Computed values

Crystal & Space group & Functional & Remark & Result & measured \\
\hline
HP-LaPtSn & - & DFT-PBE & - & atomic volume 24 Å^3/atom & LaPtSn (Pnma): volume 23.63 Å³/atom (diffraction) \\
filled skutterudite SrRu₄Sb₁₂ & - & DFT-r2SCAN & - & net magnetization 0.0 μ_B/atom & - \\
β-BaCu₂S₂ & - & r2SCAN+rVV10 & - & atomic volume 19 Å^3/atom & BaCu2S2 (Pnma): volume 19.51 Å³/atom (diffraction) \\
C1 F6 Rb2 & P4̄, no. 81 & DFT-r2SCAN & - & net magnetization 0.0 μ_B/atom & - \\
matlockite-type bismuth oxyiodide & - & DFT-r2SCAN & - & optical permittivity ε_opt 6.59; lowest optical phonon frequency at Γ 38 1/cm; highest zone-centre vibrational frequency including the LO shift 492 1/cm; mean infrared-active phonon frequency 40 1/cm & - \\
Li2 Mo1 O2 & Immm, no. 71 & r2SCAN+U & - & net magnetization 0.0 μ_B/atom & - \\
GaSb, doped with 10^20.18 cm⁻³ Be, grown at 700 °C with anion share 0.6 & - & VASP (PBEsol) & in holes, at the solubility limit & doping limit in cm⁻³ (log10) 20.43 & - \\
CdTe with 10^15.8 arsenic dopant atoms per cubic centimetre, synthesized at 700 °C with the anion share set to 0.3 & - & HSE (33% exact exchange) defect energies in mass action & - & log10 of the free hole concentration p in cm⁻³ 15.80; log₁₀(compensating charge density/cm⁻³) 12.79; supersaturation in energy terms -0.938 eV & - \\